Simulation summary

With r2SCAN, we obtain for orthorhombic Hf₂Se (Pnnm) a ratio of the second-greatest to the greatest of the three principal plasma energies of 0.51, a share of sunlight that a flat surface absorbs of 46 %, a transmittance of daylight through a film 10 nm thick of 23 %, a plasmonic quality −ε1/ε2 at 633 nm of 0.00, a reflectance at 633 nm of 51 % and a contrast of the reflectance between polarisations at 633 nm of 4 points.
Calculations on tetragonal Ru₂TaZn (P4/mmm) with r2SCAN yield a unscreened plasma energy of free electrons of 4.71 eV, a least unscreened plasma energy over polarisations of 3.53 eV, a lowest plasmon of 14.70 eV, a sunlight absorbed by an opaque piece of 47 %, a daylight through a 10 nm film of 17 % and a width of hyperbolic range of 0.00 eV.
Calculations on orthorhombic Ge₅Si₃ (Pmm2) with PBEsol yield a formation energy of 0.0 eV per atom.
With HSE06, we obtain for trigonal Mg₃MnTe₄ (P-3m1) a calculated band gap of 1.5 eV.
Calculations on the 119Sn nuclear gamma resonance (NGR) spectrum of tetragonal Ga₃La₂Pd₄Sn (P-4m2) with r2SCAN yield an isomer shift against CaSnO3 or SnO2 (Sn) of 1.74 mm/s, a quadrupole splitting (Sn) of 0.91 mm/s, a field gradient Vzz (Sn) of -11.0 ×10²¹ V/m² and a field gradient's asymmetry (Sn) of 0.00.
As measured, CdO (Fm-3m) has a volume of 12.95 Å³/atom (diffraction). Calculations on CsCl-type CdO with r²SCAN-L yield a volume of 12 Å³ per atom.
Calculations on tetragonal CsGaP (P4₂/mcm) with HSEsol yield a net magnetic moment of 0.0 μB per atom.
Calculations on the neutral Vac_O defect in HP-O₉P₂V₂ (Wyckoff 8d, x = 0.18, y = 0.03, z = 0.25, oxygen-rich growth) with r²SCAN+U yield a change of net moment of 2 μB.
With DD-r²SCANH with spin-orbit coupling, we obtain for chalcopyrite As₂GeMg a calculated band gap of 1.6 eV.
With r2SCAN, we obtain for tetragonal Pt₉SbTi₂ (P4/mmm) a nearest neighbours (Ti–Pt) of 2.73 Å, a nearest neighbours (Pt–Pt) of 2.74 Å and a nearest neighbours (Pt–Sb) of 2.80 Å.
Calculations on B2 VRu (Pm-3m) with r2SCAN yield an elastic constant (C11) of 376 GPa, an elastic constant (C12) of 187 GPa and an elastic constant (C44) of 104 GPa.
With r2SCAN, we obtain for YAgAu2Zn2 (P-3m1) (remark: metallic, and in good metals electrons carry most of the heat) a bulk over shear modulus of 2.92, a longitudinal sound speed of 3.71 km/s, a transverse sound speed of 1.80 km/s, a mean sound speed of 2.02 km/s, a Debye temperature of 227 K and a minimum lattice thermal conductivity of 0.58 W/(m K).
With r²SCAN+rVV10, we obtain for hexagonal AuLaSb (P6₃/mmc) a formation energy of -1.1 eV per atom.
Calculations on tetragonal Ca₂Ir₃PdSn₄ (P-4m2) with r2SCAN yield a reflectance (450 nm) of 46 %, a reflectance (550 nm) of 54 %, a reflectance (633 nm) of 62 % and a reflectance (650 nm) of 64 %.
With SevenNet-l3i5 (machine-learned potential), we obtain for tetragonal Nb₂Ta₃Zn (P4/mmm) a lowest optical phonon at the zone centre (negative if imaginary) of 62.00 cm⁻¹.
Calculations on monoclinic GaLaSe₃ (C2/m) with r²SCAN+rVV10 yield a quadrupole coupling size (Ga) of 20.2 MHz and a highest NQR line (Ga) of 11.2 MHz.